DFT results

Task: estimate the r2SCAN+rVV10 result for Rb3UPu2Se6 [C2/m, monoclinic].
Answer: net magnetization 1.08 Bohr magnetons per atom

Task: estimate the rev-vdW-DF2 result for GdAg2 [I4/mmm, tetragonal] (remark: in its own antiferromagnetic order).
Answer: net magnetization 0.00 Bohr magnetons per atom

Q: What does r2SCAN give for Sc23TaSe24S24 [P1, triclinic] (remark: the magnetic order is undecided)?
A: The net magnetization is 0.02 Bohr magnetons per atom.

Q: What does r2SCAN give for La2Cu2Te [R-3m, rhombohedral]?
A: The net magnetization is 0.00 Bohr magnetons per atom.

Task: estimate the r2SCAN result for SrCrNiP2 [I-4m2, tetragonal].
Answer: net magnetization 0.40 Bohr magnetons per atom

Task: estimate the r2SCAN result for Ce3Zn11 [Immm, orthorhombic].
Answer: net magnetization 0.25 Bohr magnetons per atom

Q: What does HSE12s give for RhPd3 [I4/mmm, tetragonal]?
A: The net magnetization is 0.72 Bohr magnetons per atom.

Q: What does r2SCAN give for LiEuSiO4 [P2_1/c, monoclinic]?
A: The net magnetization is 0.86 Bohr magnetons per atom.

Q: What does r2SCAN+rVV10 give for Rb4Ce3ScTe8 [R-3m]?
A: The net magnetization is 0.00 Bohr magnetons per atom.

Q: What does r2SCAN give for Yb2Ti2O5Se2 [C2/m, monoclinic]?
A: The net magnetization is 0.00 Bohr magnetons per atom.

Q: What does r2SCAN give for Rb3La3NpO8 [R-3m, rhombohedral]?
A: The net magnetization is 0.20 Bohr magnetons per atom.

Q: What does r2SCAN give for AgAuF5 [P-1]?
A: The net magnetization is 0.00 Bohr magnetons per atom.

Task: estimate the r2SCAN result for YIr2B2C [I4/mmm].
Answer: net magnetization 0.00 Bohr magnetons per atom

Q: What does r2SCAN+rVV10 give for half-Heusler ScNiSb [F-43m, cubic]?
A: The net magnetization is 0.00 Bohr magnetons per atom.

Task: estimate the r2SCAN result for Rh2NiGe [Fm-3m, cubic].
Answer: net magnetization 0.00 Bohr magnetons per atom
In the lab, it shows a saturation moment per atom of 0.1425 μB (4.2 K, magnetization).

Q: What does r2SCAN+rVV10 give for CdAlSbTe [R3m]?
A: The net magnetization is 0.00 Bohr magnetons per atom.

Q: What does B3PW91 give for ErNbAl4 [F-43m, cubic]?
A: The net magnetization is 0.50 Bohr magnetons per atom.

Task: estimate the PBEsol result for Fe3Pt4Si [I4/mmm, tetragonal].
Answer: net magnetization 1.19 Bohr magnetons per atom

Task: estimate the r2SCAN result for Y2Cu2Zn [Immm].
Answer: net magnetization 0.07 Bohr magnetons per atom

Task: estimate the r2SCAN result for Ca3IrO6 [P21/c].
Answer: net magnetization 0.00 Bohr magnetons per atom

Q: What does PBEsol+SOC give for Co2AgAl [Fmmm, orthorhombic]?
A: The net magnetization is 0.57 Bohr magnetons per atom.

Task: estimate the r2SCAN result for Fe2Ru9Cu [P4/mmm, tetragonal] (+1.5% biaxial strain in the (001) plane, other dimensions held) (remark: doubtful).
Answer: net magnetization 0.11 Bohr magnetons per atom

Q: What does r2SCAN give for CrNi2Ir [P4/mmm, tetragonal]?
A: The net magnetization is 0.38 Bohr magnetons per atom.

Q: What does r2SCAN give for Ag2GeTeS2 [Imm2, orthorhombic]?
A: The net magnetization is 0.00 Bohr magnetons per atom.